tetragonal Hf5MnCo4 (P4/mmm) by PBEsol+DMFT => electronic heat capacity coefficient γ 45.48 mJ/(mol K²)
cubic TiRuRhIn (F-43m) by r2SCAN => energy above hull 12 meV/atom, cohesive energy 5.37 eV/atom, states at Fermi level 0.10 per eV per atom, unenhanced Sommerfeld coefficient 0.96 mJ/(mol K²), density 9.91 g/cm³
cubic Rb2MnInBr6 (Fm-3m) by r²SCAN+U+rVV10 => energy above hull 73 meV/atom, states at Fermi level 0.12 per eV per atom, unenhanced Sommerfeld coefficient 2.7 mJ/(mol K²), density 4.15 g/cm³
monoclinic W4Al17 (C2/c) by r2SCAN => energy above hull 8 meV/atom, cohesive energy 4.60 eV/atom, states at Fermi level 0.23 per eV per atom, unenhanced Sommerfeld coefficient 11.6 mJ/(mol K²), density 6.22 g/cm³, formation energy with spin-orbit coupling -0.165 eV/atom
cubic Li4Al4Si3Ge (P-43m) by PBEsol => mean linear thermal expansion coefficient at 300 K 11.87 10⁻⁶/K, mean Grüneisen parameter at 300 K 1.129, heat capacity at constant pressure at 300 K 257.6 J/(mol K), entropy at 298.15 K 255.8 J/(mol K)
amorphous Nb44Ti38W11Si7 oxide by r²SCAN+rVV10 (remark: a learned potential made the glass) => vibrational entropy at 300 K 2.23 k_B per atom, zero-point energy 75.4 meV/atom
amorphous Si28.8Zr3.6B3.2O54.1N10.3 by r²SCAN+rVV10 (remark: a learned potential made the glass) => vibrational entropy at 300 K 1.66 k_B per atom, zero-point energy 104 meV/atom
Hg3Tl6SeS2 (C2/m) by r²SCAN+rVV10 => energy above hull 52 meV/atom, cohesive energy 2.36 eV/atom, states at Fermi level 0.18 per eV per atom, unenhanced Sommerfeld coefficient 4.9 mJ/(mol K²), density 9.20 g/cm³, formation energy with spin-orbit coupling -0.206 eV/atom
beta-Zr2O(PO4)2 by r2SCAN => vibrational entropy (50 K) 10 J/(mol K), vibrational entropy (100 K) 48 J/(mol K), vibrational entropy (200 K) 135 J/(mol K), vibrational entropy (298 K) 212 J/(mol K), vibrational entropy (600 K) 387 J/(mol K), vibrational entropy (1000 K) 538 J/(mol K)
Ba2CuAuP2 (P-6m2) by r²SCAN+rVV10 => energy above hull 15 meV/atom, cohesive energy 4.20 eV/atom, states at Fermi level 0.13 per eV per atom, unenhanced Sommerfeld coefficient 1.80 mJ/(mol K²), density 6.80 g/cm³, formation energy with spin-orbit coupling -0.959 eV/atom
monoclinic TaCrB2 (Pm) by PBEsol+DMFT => electronic heat capacity coefficient γ 6.844 mJ/(mol K²)
trigonal PtSn2Nb2S10 (P-3m1), at 4 GPa by PBEsol+DMFT => electronic heat capacity coefficient γ 14.25 mJ/(mol K²)
Eu2Cu6P5 (I4/mmm) by r2SCAN => vibrational entropy (50 K) 51 J/(mol K), vibrational entropy (100 K) 156 J/(mol K), vibrational entropy (200 K) 325 J/(mol K), vibrational entropy (298 K) 441 J/(mol K), vibrational entropy (600 K) 659 J/(mol K), vibrational entropy (1000 K) 823 J/(mol K)
tetragonal CuAl2S4 (P-42m) by r2SCAN => energy above hull 77 meV/atom, cohesive energy 4.20 eV/atom, states at Fermi level 0.41 per eV per atom, unenhanced Sommerfeld coefficient 6.72 mJ/(mol K²), density 2.89 g/cm³
orthorhombic Ag2PSe4 (Cmcm) by r2SCAN => vibrational entropy (50 K) 67.2 J/(mol K), vibrational entropy (100 K) 142.8 J/(mol K), vibrational entropy (200 K) 241.5 J/(mol K), vibrational entropy (298 K) 305.9 J/(mol K), vibrational entropy (600 K) 424.2 J/(mol K), vibrational entropy (1000 K) 512.4 J/(mol K)
monoclinic InGeS3 (C2/m) by r²SCAN+rVV10 => vibrational entropy (50 K) 20.0 J/(mol K), vibrational entropy (100 K) 54.0 J/(mol K), vibrational entropy (200 K) 113.0 J/(mol K), vibrational entropy (298 K) 155.5 J/(mol K), vibrational entropy (600 K) 238.0 J/(mol K), vibrational entropy (1000 K) 301.0 J/(mol K)
rhombohedral Ta2BSe2 (R-3m) by r²SCAN+rVV10 => energy above hull 13 meV/atom, cohesive energy 6.59 eV/atom, states at Fermi level 0.30 per eV per atom, unenhanced Sommerfeld coefficient 3.55 mJ/(mol K²), density 9.90 g/cm³, formation energy with spin-orbit coupling -0.909 eV/atom
amorphous La24.4Al15.6O60 by r²SCAN+rVV10 (remark: a learned potential made the glass) => vibrational entropy at 300 K 2.62 k_B per atom, zero-point energy 64.9 meV/atom
AlB2-type NbB2 by PBEsol+DMFT => electronic heat capacity coefficient γ 2.610 mJ/(mol K²); vs lab value: Sommerfeld coefficient = 2.22 mJ/(mol K²) (roughly, below 10 K, by relaxation calorimetry, on a polycrystal)
tetragonal Cd4OF6 (P4_2/nmc) by r²SCAN, harmonic, at constant volume => harmonic heat capacity at 298 K by r2SCAN 243 J/(mol K)
tetragonal WFe2Ni (P4/mmm), (001) plane strained biaxially by +0.8% by PBEsol+DMFT => electronic heat capacity coefficient γ 15.596 mJ/(mol K²)
GaSbO4 (P21/c) by r2SCAN => vibrational entropy (50 K) 3.6 J/(mol K), vibrational entropy (100 K) 19.2 J/(mol K), vibrational entropy (200 K) 59.4 J/(mol K), vibrational entropy (298 K) 97.8 J/(mol K), vibrational entropy (600 K) 184.2 J/(mol K), vibrational entropy (1000 K) 256.2 J/(mol K)
C49-TiSi2 by PBEsol+DMFT => electronic heat capacity coefficient γ 1.800 mJ/(mol K²); vs lab value: TiSi2 (Fddd): Sommerfeld coefficient = 3.36 mJ/(mol K²) (from 1.6 to 22 K, from the heat capacity, on a single crystal)
tetragonal Na2MgCrH6 (P4/mmm) by r2SCAN => energy above hull 38 meV/atom, cohesive energy 2.35 eV/atom, states at Fermi level 0.07 per eV per atom, unenhanced Sommerfeld coefficient 1.6 mJ/(mol K²), density 2.01 g/cm³
ZrNbAlC (P-6m2) by PBEsol+DMFT => electronic heat capacity coefficient γ 3.688 mJ/(mol K²)
orthorhombic CdSnAsSb (I2_12_12_1) by r2SCAN => lowest optical phonon at the zone centre (negative if imaginary) 37.33 cm⁻¹, mean linear thermal expansion coefficient at 300 K 5.413 10⁻⁶/K, mean Grüneisen parameter at 300 K 0.619, heat capacity at constant pressure at 300 K 96.44 J/(mol K), entropy at 298.15 K 169.96 J/(mol K)
hexagonal La3PdSn3Ge2 (P-62m) by r2SCAN => energy above hull 82 meV/atom, cohesive energy 4.51 eV/atom, states at Fermi level 0.48 per eV per atom, unenhanced Sommerfeld coefficient 10.17 mJ/(mol K²), density 7.39 g/cm³, formation energy with spin-orbit coupling -0.800 eV/atom
monoclinic SrAg(SeO3)2 (C2/c) by r2SCAN => isochoric heat capacity (50 K) 55 J/(mol K), isochoric heat capacity (100 K) 109 J/(mol K), isochoric heat capacity (200 K) 166 J/(mol K), isochoric heat capacity (298 K) 197 J/(mol K), isochoric heat capacity (600 K) 232 J/(mol K), isochoric heat capacity (1000 K) 243 J/(mol K)
tetragonal LiMg2MnO4 (I-4m2) by r²SCAN+U => energy above hull 44 meV/atom, states at Fermi level 0.06 per eV per atom, unenhanced Sommerfeld coefficient 1.20 mJ/(mol K²), density 4.02 g/cm³
MgCN2 (C2/m) by r2SCAN => mean linear thermal expansion coefficient at 300 K 10.46 10⁻⁶/K, mean Grüneisen parameter at 300 K 1.263, heat capacity at constant pressure at 300 K 64.60 J/(mol K), entropy at 298.15 K 54.52 J/(mol K)
amorphous Al20.1Hf17.1O59.7N3.1 by r²SCAN+rVV10 (remark: a learned potential made the glass) => vibrational entropy at 300 K 2.01 k_B per atom, zero-point energy 79.4 meV/atom
monoclinic YTiO3F (C2/m) by r2SCAN => isochoric heat capacity (50 K) 15.0 J/(mol K), isochoric heat capacity (100 K) 46.8 J/(mol K), isochoric heat capacity (200 K) 93.0 J/(mol K), isochoric heat capacity (298 K) 115.8 J/(mol K), isochoric heat capacity (600 K) 139.2 J/(mol K), isochoric heat capacity (1000 K) 145.8 J/(mol K)